Experimental results

In the laboratory, C10H10O3 (P-1, 46 atoms per cell, 100 K, diffraction) shows a unit-cell volume of 438 Å³.